We ran GGA-PBEsol on cubic strontium difluoride and found that its calculated Eg (direct) is 6.970 eV. When the (010) surface of Ag2S in Cmcm (13.9 Å film) is calculated with r²SCAN, the calculated Eg (direct) is 1.683 eV. When bulk Ag2S (low-temperature monoclinic, P21/c) is measured, the band gap is 1.0 eV (298 K). We ran r²SCAN on rock-salt NaCl (-0.75% biaxial strain in the (001) plane) and found that its calculated Eg (direct) is 6.049 eV. Experimentally, unstrained NaCl (Fm-3m) has a band gap of 9.1 eV. We ran HSE06@PBE on zincite (zinc monoxide) (at 5 GPa) and found that its calculated Eg (direct) is 2.657 eV. Experimentally, ZnO (hexagonal, P63mc) at ambient pressure has a band gap of 3.3 eV. When rutile ZnF2 in P42/mnm is calculated with HSE, the calculated Eg (direct) is 6.072 eV. As measured, it has a band gap of 7.0 eV. When 3R-CuLaO2 is calculated with GGA-PBE, the calculated Eg (direct) is 2.497 eV. When SiSn in P-6m2 (-2.4% biaxial strain in the (0001) plane) is calculated with PBE0, the calculated Eg (direct) is 1.777 eV. We ran WC on Nowotny–Juza lithium zinc nitride (+1.5% biaxial strain in the (111) plane) and found that its calculated Eg (direct) is 0.556 eV. As measured, unstrained LiZnN (F-43m) has a band gap of 1.98 eV (photoacoustic spectroscopy). When SiCO4 in P2_1 (+2.4% biaxial strain in the (001) plane) is calculated with HSE06@PBE, the calculated Eg (direct) is 8.289 eV. When YKS2 in R-3m (at 2 GPa) is calculated with GGA-PBE, the calculated Eg (direct) is 2.881 eV. We ran HSE06@PBE on CuPt-ordered AlInP2 and found that its calculated Eg (direct) is 2.162 eV. In experiments on Al0.5In0.5P (alloy, F-43m), the smallest direct gap is 2.61 eV (film, 6e+17 carriers per cm³, p-type cladding layer in laser structure, photoreflectance). When a 2D slab of Mo2SSe3 in Pmn2_1 (2 layers) is calculated with r²SCAN+D3(BJ), the calculated Eg (direct) is 1.340 eV. We ran PBE0 on ScAlN2 in P-4m2 (-2.4% biaxial strain in the (001) plane) and found that its calculated Eg (direct) is 5.111 eV. When rock-salt sodium bromide in Fm-3m is calculated with HSE06@PBE, the calculated Eg (direct) is 5.341 eV. As measured, it has a band gap of 7.5 eV (rock-salt, approximate). When InNaK2F6 in Fm-3m is calculated with HSE06@PBE, the calculated Eg (direct) is 7.678 eV. We ran B3PW91 on BaAgSb in P63/mmc (on the lattice of BaAgBi) and found that its calculated Eg (direct) is 1.109 eV.